{"formula": "B1 Ir2 Ni1 Sc1", "sg": "P4/mmm", "xc": "r2SCAN meta-GGA", "V/N [Å³/atom]": 13.2}
{"formula": "Re1 S2 Se2 Ta1", "sg": "P3m1", "xc": "r2SCAN+rVV10", "V/N [Å³/atom]": 20.0}
{"formula": "rock-salt CdS", "sg": "Fm-3m", "expt.": "CdS (F-43m): volume 24.81 Å³/atom (diffraction)", "xc": "rVV10", "V/N [Å³/atom]": 21.1}
{"formula": "Bi1 In1 Ni2 Zr2", "sg": "I-42d", "xc": "r2SCAN meta-GGA", "V/N [Å³/atom]": 19.6}
{"formula": "As1 S4 Th5", "sg": "Immm", "xc": "r2SCAN meta-GGA", "V/N [Å³/atom]": 24.2}
{"formula": "Sc1 Si1 Sr1", "sg": "P4/nmm", "xc": "r2SCAN meta-GGA", "V/N [Å³/atom]": 27.2}
{"formula": "Pd3 Sr4 Zn1", "sg": "Pmm2", "xc": "r2SCAN meta-GGA", "V/N [Å³/atom]": 28.3}
{"formula": "Cl8 K1 Sc1 Sn2", "sg": "P-1", "xc": "r2SCAN+rVV10", "V/N [Å³/atom]": 26.9}
{"formula": "Ca3 Mg1 Pd3", "sg": "Cmcm", "xc": "DFT (PBEsol)", "V/N [Å³/atom]": 22.4}
{"formula": "Al3 Cu2 P1 S5 Zn1", "sg": "P-4", "xc": "HSEsol", "V/N [Å³/atom]": 18.7}
{"formula": "ZnY2ScN", "sg": "P4/mmm", "xc": "TM", "V/N [Å³/atom]": 19.9}
{"formula": "Al1 Cu2 Ga1 Se4", "sg": "I-4", "xc": "HSE06+D3", "V/N [Å³/atom]": 21.1}